Computed values

formula, symmetry, theory, remark, result, experiment
HfSn₂, Cmcm, WC, -, density of states within about 0.2 eV of the Fermi level 0.379 states/eV per atom, -
Y₅Zn₂Te, I4/mcm, r2SCAN, -, "sizes of spin moments (with spin-orbit coupling, Y) 0.12 μB; net spin moment (with spin-orbit coupling) 1.35 μB per formula unit", -
tetragonal Co₂B(211) on rhombohedral SbI₃(101̄1), -, r²SCAN+rVV10, this method failed a lab check: work of separation, work of separation 1.27 J/m², -
Ca₆Ni₅O₁₅, P2₁, r²SCAN+U, -, net magnetic moment 0.00 μB/atom, -
HfMn₃Zn₈, P3m1, MACE-MPA-0 (machine-learned potential), without LO-TO splitting, highest zone-center phonon frequency 305 cm-1, -
a-Ge₀.₂₄Te₀.₂₆Se₀.₅, -, r²SCAN+rVV10, a learned potential made the glass, density 4.56 g/cm³, -
ε-Cu₃Sn, Pmmn, PBEsol + SOC, -, resistivity at 300 K (a) 5.4 μΩ cm; resistivity at 300 K (b) 6.2 μΩ cm; resistivity at 300 K (c) 6.9 μΩ cm, "Cu3Sn (Cmcm): resistivity 8.93 μΩ cm (polycrystal, 295 K, van der Pauw); Cu3Sn (phase not stated): resistivity 8.9 μΩ cm"
La(CN₂)F, P2₁/m, HSE06, -, calculated band gap 4.19 eV, -